DFT results

DFT-HSE06 predicts that TiTe3O8 [Ia-3] (no spin) has a calculated min. direct gap of 4.18 eV and a ρ of 5.39 g/cc. In the lab, TiTe3O8 (winstanleyite, Ia-3) shows a density of 5.57 g/cm³ (measured specific gravity).

DFT-PBE gives orthorhombic SbOF [Cmcm, No. 63] a calculated min. direct gap of 3.17 eV.

DFT-HSE06 gives tetragonal ScOF [I4/mmm, No. 139] a calculated min. direct gap of 5.31 eV and a ρ of 3.13 g/cc.

DFT-PBE predicts that hexagonal CsLuO₂ [P6₃/mmc, No. 194] has a calculated min. direct gap of 2.97 eV.

r²SCAN+rVV10 gives tetragonal Pb₂PuO₄ [P4/nmm, No. 129] a calculated min. direct gap of 1.45 eV.

DFT-r2SCAN gives Na2AgP [Cmcm] a calculated min. direct gap of 1.04 eV.

DFT-HSE06 gives rhombohedral Ca₃AsP [R3̄, No. 148] a calculated min. direct gap of 2.04 eV.

DFT-HSE06 predicts that monoclinic Al₂Te₃ [Cc, No. 9] has a calculated min. direct gap of 2.25 eV. In the lab, Al2Te3 (wurtzite, P63mc) shows an optical gap of 2.2 eV (300 K).

DFT-r2SCAN predicts that rhombohedral Ge₂O₃ [R3̄c, No. 167] has a calculated min. direct gap of 2.80 eV.

DFT-HSE06 gives orthorhombic AlOF [Pmmn, No. 59] a calculated min. direct gap of 7.72 eV.

DFT-r2SCAN predicts that Sr2AsF [Pnma] has a calculated min. direct gap of 1.07 eV.

DFT-HSE06 predicts that monoclinic MgBr₂O₄ [P2₁/c, No. 14] has a calculated min. direct gap of 3.49 eV.

DFT-HSE06 gives tetragonal GaBAs₂ [I4̄2d, No. 122] a calculated min. direct gap of 1.61 eV.

DFT-HSE06 gives tetragonal BaBi₂Te₄ [I4̄2d, No. 122] a calculated min. direct gap of 0.99 eV.

DFT-HSE06 predicts that monoclinic FeNiP₄ [P2₁, No. 4] has a calculated min. direct gap of 1.03 eV.

DFT-HSE06 gives ReSeS [F-43m] a calculated min. direct gap of 1.67 eV. Measurements on ReSeS (alloy, P-1) find an optical gap of 1.39 eV (exciton peak in optical absorption).